Simulation summary

trigonal AlSrSiH (P3m1) by r2SCAN -> electronic part of the relative permittivity (εel) 11.3, ε0 − ε∞ 6.06, index of refraction (n) 3.36, double refraction 0.357, below-gap reflectance 0.293, optical polarizability 14.2 Å³ per formula unit
orthorhombic Cu2K3O4 (Cmcm) by r2SCAN and HSE06 -> electronic part of the relative permittivity (εel) 3.33, index of refraction (n) 1.82, double refraction 0.460, below-gap reflectance 0.085, optical polarizability 15.4 Å³ per formula unit, highest LO frequency of the IR-active modes 656 1/cm
rhombohedral Fe4NiZnO8 (R3m) by HSE06 -> electronic part of the relative permittivity (εel) 5.02, index of refraction (n) 2.24, double refraction 0.067, below-gap reflectance 0.146, optical polarizability 20.3 Å³ per formula unit
orthorhombic ZrCrAgS4 (Imma) by r2SCAN and PBEsol+U -> electronic part of the relative permittivity (εel) 11.5, ε0 − ε∞ 17.8, index of refraction (n) 3.39, double refraction 0.084, below-gap reflectance 0.296, optical polarizability 26.7 Å³ per formula unit
tetragonal ZnEuSbF (P4/nmm) by HSE06 -> electronic part of the relative permittivity (εel) 8.52, index of refraction (n) 2.92, double refraction 0.737, below-gap reflectance 0.240, optical polarizability 14.5 Å³ per formula unit
Pb2TeO5 (C2/c) by r2SCAN -> electronic part of the relative permittivity (εel) 5.32, ε0 − ε∞ 21.0, index of refraction (n) 2.31, double refraction 0.086, below-gap reflectance 0.156, optical polarizability 16.7 Å³ per formula unit
orthorhombic BiMgSr2Sb (Cmc21) by r2SCAN and r2SCAN+rVV10 -> electronic part of the relative permittivity (εel) 8.99, ε0 − ε∞ 5.75, index of refraction (n) 3.00, double refraction 0.063, below-gap reflectance 0.250, optical polarizability 30.1 Å³ per formula unit
orthorhombic Ga2BaO4 (Cmc21) by r2SCAN -> electronic part of the relative permittivity (εel) 3.29, ε0 − ε∞ 7.44, index of refraction (n) 1.81, double refraction 0.043, below-gap reflectance 0.084, optical polarizability 11.0 Å³ per formula unit
orthorhombic PbSO3 (Pnma) by r2SCAN -> electronic part of the relative permittivity (εel) 4.15, ε0 − ε∞ 23.1, index of refraction (n) 2.04, double refraction 0.020, below-gap reflectance 0.117, optical polarizability 9.07 Å³ per formula unit [measured: PbSO3 (P21/m): refractive index = 2.052 (at 589 nm, immersion liquids)]
monoclinic Mn2HgCuO6 (C2/m) by HSE06, on the structure from r2SCAN+U -> electronic part of the relative permittivity (εel) 5.11
tetragonal ordered Ge0.5Si0.5O2 (I-4) by r2SCAN -> electronic part of the relative permittivity (εel) 2.37, frequency of the softest optical mode at the Brillouin-zone center 153 1/cm, max. Gamma-point phonon frequency (incl. LO/TO splitting) 1116 1/cm
monoclinic Ta2La2O7F2 (C2/m) by HSE06 -> electronic part of the relative permittivity (εel) 3.81, index of refraction (n) 1.95, double refraction 0.098, below-gap reflectance 0.104, optical polarizability 21.4 Å³ per formula unit